r2SCAN+U gives K₂NiO₂ (I4/mmm) a vibrational entropy (50 K) of 16.0 J/(mol K), a vibrational entropy (100 K) of 54.0 J/(mol K), a vibrational entropy (200 K) of 115.0 J/(mol K), a vibrational entropy (298 K) of 156.5 J/(mol K), a vibrational entropy (600 K) of 236.5 J/(mol K) and a vibrational entropy (1000 K) of 298.5 J/(mol K). r²SCAN predicts that Cu₆P₂Sr (P4/mmm) has a vibrational entropy (50 K) of 37.8 J/(mol K), a vibrational entropy (100 K) of 111.6 J/(mol K), a vibrational entropy (200 K) of 230.4 J/(mol K), a vibrational entropy (298 K) of 311.4 J/(mol K), a vibrational entropy (600 K) of 462.6 J/(mol K) and a vibrational entropy (1000 K) of 576.0 J/(mol K). r2SCAN+U predicts that BiIrMnO₆ (P4₂nm) has a vibrational entropy (50 K) of 16.2 J/(mol K), a vibrational entropy (100 K) of 50.4 J/(mol K), a vibrational entropy (200 K) of 126.0 J/(mol K), a vibrational entropy (298 K) of 189.9 J/(mol K), a vibrational entropy (600 K) of 327.6 J/(mol K) and a vibrational entropy (1000 K) of 437.4 J/(mol K). Experimentally, CuSbSe2 (Pnma) has a standard entropy of 173 J/(mol K) (298 K, EMF with a Cu+ solid electrolyte). r2SCAN+rVV10 predicts that příbramite (CuSbSe₂) (Pnma) has a vibrational entropy (50 K) of 28.4 J/(mol K), a vibrational entropy (100 K) of 69.2 J/(mol K), a vibrational entropy (200 K) of 127.6 J/(mol K), a vibrational entropy (298 K) of 165.2 J/(mol K), a vibrational entropy (600 K) of 233.6 J/(mol K) and a vibrational entropy (1000 K) of 284.4 J/(mol K). r2SCAN+rVV10 gives Hf(HPO4)2·H2O (P21/c) a vibrational entropy (50 K) of 21 J/(mol K), a vibrational entropy (100 K) of 66 J/(mol K), a vibrational entropy (200 K) of 158 J/(mol K), a vibrational entropy (298 K) of 238 J/(mol K), a vibrational entropy (600 K) of 427 J/(mol K) and a vibrational entropy (1000 K) of 595 J/(mol K). r2SCAN+U predicts that CrFeO₁₂V₄ (C2) has a vibrational entropy (50 K) of 18 J/(mol K), a vibrational entropy (100 K) of 72 J/(mol K), a vibrational entropy (200 K) of 203 J/(mol K), a vibrational entropy (298 K) of 319 J/(mol K), a vibrational entropy (600 K) of 578 J/(mol K) and a vibrational entropy (1000 K) of 794 J/(mol K). Experiment gives Si3W5 (I4/mcm) a standard entropy of 229.7 J/(mol K) (tetragonal, 298 K). r²SCAN gives D8m Si₃W₅ a vibrational entropy (50 K) of 18.4 J/(mol K), a vibrational entropy (100 K) of 71.2 J/(mol K), a vibrational entropy (200 K) of 163.2 J/(mol K), a vibrational entropy (298 K) of 231.2 J/(mol K), a vibrational entropy (600 K) of 361.6 J/(mol K) and a vibrational entropy (1000 K) of 461.6 J/(mol K). r²SCAN gives Bi₂F₂OSr₂Ti₂ (I4/mmm) a vibrational entropy (50 K) of 35.1 J/(mol K), a vibrational entropy (100 K) of 102.6 J/(mol K), a vibrational entropy (200 K) of 214.2 J/(mol K), a vibrational entropy (298 K) of 293.4 J/(mol K), a vibrational entropy (600 K) of 442.8 J/(mol K) and a vibrational entropy (1000 K) of 556.2 J/(mol K). In experiments on CZr (Fm-3m), the standard entropy is 33.32 J/(mol K) (298 K). r²SCAN gives rock salt CZr a vibrational entropy (50 K) of 0.8 J/(mol K), a vibrational entropy (100 K) of 6.0 J/(mol K), a vibrational entropy (200 K) of 20.4 J/(mol K), a vibrational entropy (298 K) of 33.8 J/(mol K), a vibrational entropy (600 K) of 63.6 J/(mol K) and a vibrational entropy (1000 K) of 87.8 J/(mol K). r2SCAN+rVV10 gives Ag₂HgI₂S (Cmc2₁) a vibrational entropy (50 K) of 88.2 J/(mol K), a vibrational entropy (100 K) of 162.0 J/(mol K), a vibrational entropy (200 K) of 252.6 J/(mol K), a vibrational entropy (298 K) of 309.6 J/(mol K), a vibrational entropy (600 K) of 412.2 J/(mol K) and a vibrational entropy (1000 K) of 488.4 J/(mol K). Experiment gives GeSe (Pnma) a standard entropy of 78.2 J/(mol K) (298 K). r2SCAN+rVV10 gives GeSe (R3̄m) a vibrational entropy (50 K) of 10.2 J/(mol K), a vibrational entropy (100 K) of 29.2 J/(mol K), a vibrational entropy (200 K) of 57.8 J/(mol K), a vibrational entropy (298 K) of 76.4 J/(mol K), a vibrational entropy (600 K) of 110.6 J/(mol K) and a vibrational entropy (1000 K) of 135.8 J/(mol K). r2SCAN+rVV10 predicts that Ag₃CsSm₂Te₅ (Cmcm) has a vibrational entropy (50 K) of 113 J/(mol K), a vibrational entropy (100 K) of 255 J/(mol K), a vibrational entropy (200 K) of 430 J/(mol K), a vibrational entropy (298 K) of 537 J/(mol K), a vibrational entropy (600 K) of 727 J/(mol K) and a vibrational entropy (1000 K) of 867 J/(mol K).